Calculated properties

Calculations on an atomically thin sheet of Sb2SSeTe with PBE+D3(BJ) yield a theoretical VBM–CBM gap of 0.9 eV. With r²SCAN, we obtain for CsNa2NiO3 (Pmmn) a mass density of 4.00 g/cm^3, an energy relative to competing phases of 37 meV/atom and an E_coh of 3.62 eV atom⁻¹. Calculations on wurtzite MgO(11-20) surface (P63mc) (5.0 Å thin film) with LDA (remark: doubtful: it includes the strain energy of another functional's geometry) yield a γ_surf of 1.7 J/m^2. When MgO (Fm-3m) is measured, the mean surface energy is 1 J/m² (298 K, in vacuum). With r2SCAN+rVV10, we obtain for ordered GeTe0.5Se0.5 (P21/c) a mass density of 5.55 g/cm^3, an energy relative to competing phases of 9 meV/atom and an E_coh of 3.48 eV atom⁻¹. Calculations on ordered AlP0.5Sb0.5 (P-4m2) (uniaxially strained by +1.5% along [001]) with PBE+D3 yield a directionally averaged hole effective mass (harmonic mean) of 0.238 mₑ. Calculations on monoclinic ZrO2 (P = 12 GPa) with PBE yield a theoretical VBM–CBM gap of 4.1 eV. When ZrO2 (P21/c) at ambient pressure is measured, the band gap is 5.5 eV. Calculations on AlB2-type YB2 (P6/mmm) (P = 6 GPa) with r²SCAN yield a mean atomic volume of 12 Å^3/atom. As measured, YB2 (P6/mmm) at ambient pressure has a volume of 11.98 Å³/atom (diffraction). With r2SCAN, for the best-conducting or the mean polarisation, we obtain for Ca3Al2Si4 (P-62m) (remark: above a zero of ε1 at 1.86 eV that is too damped to count) a ħω_p of the lowest plasmon (most conductive polarisation or polarisation average) of 14.20 eV.